Ga₃P₂N [P3m1] / GGA-PBEsol / lowest ω_opt(Γ) (< 0 if imaginary): 70.04 cm^-1 / directionally averaged linear coefficient of thermal expansion (CTE) at 300 K: 6.728 10⁻⁶/K / linear thermal expansion coefficient perpendicular to the c axis at 300 K: 8.985 10⁻⁶/K / linear thermal expansivity along c at 300 K: 2.216 10⁻⁶/K / overall Grueneisen parameter (T = 300 K): 0.968 / isobaric heat capacity C_p at T = 300 K: 127.62 J/(mol K)
thallium bismuth sulfide (TlBiS2) [R3̄m], at 4 GPa / GGA-PBEsol / lowest ω_opt(Γ) (< 0 if imaginary): 54.58 cm^-1 / directionally averaged linear coefficient of thermal expansion (CTE) at 300 K: 11.62 10⁻⁶/K / overall Grueneisen parameter (T = 300 K): 1.402 / isobaric heat capacity C_p at T = 300 K: 97.00 J/(mol K) / entropy S at T = 298.15 K: 168.20 J/(mol K)
lithium hexafluoroarsenate (LiAsF6) [R3̄] / GGA-PBEsol (remark: doubtful) / directionally averaged linear coefficient of thermal expansion (CTE) at 300 K: 52.27 10⁻⁶/K / linear thermal expansion coefficient perpendicular to the c axis at 300 K: 66.54 10⁻⁶/K / linear thermal expansivity along c at 300 K: 23.72 10⁻⁶/K / overall Grueneisen parameter (T = 300 K): 0.964 / isobaric heat capacity C_p at T = 300 K: 163.92 J/(mol K) / entropy S at T = 298.15 K: 178.72 J/(mol K) [experiment: heat capacity 162.5 J/(mol K) (298.15 K, adiabatic calorimetry), standard entropy 173.4 J/(mol K) (298.15 K, adiabatic calorimetry)]
Ti5GeSb2 [I4/mcm] / PBEsol+DMFT at 600 K with a fixed double counting / minimum of the magnetic-ion character at the VBM and at the CBM (DMFT, 0 if gapless or if the gap is set by a wide band): 0.0 % / electronic heat capacity coefficient by DMFT: 21.6 mJ/(mol K²)